| Formula | Symmetry | System | Functional | Remark | Volume [Å³/atom] | experiment |
|---|---|---|---|---|---|---|
| Al₈N₂P₄SbAs | Amm2, no. 38 | -1.5% [001] uniaxial strain | PBEsol | - | 18.3 | - |
| In₂Ni₄Au₃ | C2/m, no. 12 | - | PBEsol | - | 14.6 | - |
| InFe₇N₂ | Fm3̄m, no. 225 | biaxially strained by -0.75% in the (001) plane | HSE06 | doubtful | 11.7 | - |
| Pd6AuAl | Cmcm | - | r2SCAN | - | 15.0 | - |
| Li2Ru12Rh3Pd3 | P-6m2 | - | r2SCAN | - | 13.6 | - |
| SnTiTe | P4/nmm, no. 129 | - | OFR2 | - | 22.0 | - |
| SnCoBi₂O₆ | P2₁/c, no. 14 | - | r2SCAN+U+rVV10 | - | 13.2 | - |
| ordered Si₀.₅Sn₀.₅ | R3m, no. 160 | - | PBEsol | - | 26.9 | - |
| Ru3Co2Ni5 | R-3m | - | PBEsol | - | 11.4 | - |
| WGe₂ | Fddd, no. 70 | - | CHGNet 0.3.0 (machine-learned potential) | - | 15.5 | - |
| AuMnSb₂ | Pm, no. 6 | - | r2SCAN | - | 22.0 | - |
| MoNi₂O₆ | P4₂/mnm, no. 136 | - | r2SCAN+U | - | 10.0 | - |
| Na3NpO4 | Fmmm | - | r2SCAN+U | - | 13.2 | volume = 13.41 Å³/atom (298 K, diffraction) |
| PtZrHfSe₆ | P3m1, no. 156 | biaxially strained by +1% in the (0001) plane | rVV10 | - | 25.0 | - |
| ordered In₀.₄Al₀.₂Ga₀.₄P₀.₈As₀.₂ | Cm, no. 8 | -2.4% [100] uniaxial strain | r2SCAN | - | 22.5 | - |
| CS₁₄ | R3̄m, no. 166 | pressurized to 1.5 GPa | HSE06+D3 | - | 24.0 | CS14 (R-3m) at ambient pressure: volume = 25.30 Å³/atom (diffraction) |
| AgAlSiTe4 | I-4 | - | r2SCAN+rVV10 | - | 30.4 | - |
| wurtzite MgSe | P63mc | -1.5% uniaxial strain along [11-20] | r2SCAN | - | 26.1 | - |
| VHfTi₂N₄ | R3m, no. 160 | - | PET-OMat-S (machine-learned potential) | - | 10.0 | - |
| Al₃AgLa₂ | Fmmm, no. 69 | - | r2SCAN | - | 25.1 | - |
| anticotunnite Li₂O | - | biaxially strained by -2.4% in the (001) plane | rigid-ion Morse (force field) | - | 7.5 | unstrained Li2O (Fm-3m): volume = 8.26 Å³/atom (diffraction) |
| InSbBr₆ | C2, no. 5 | - | r2SCAN+rVV10 | - | 32.3 | - |
| U₂PaCs₃Se₆ | C2/m, no. 12 | - | r2SCAN+rVV10 | - | 33.0 | - |
| FeNb₈ | Fmmm, no. 69 | pressurized to 8 GPa | PBEsol | - | 16.0 | - |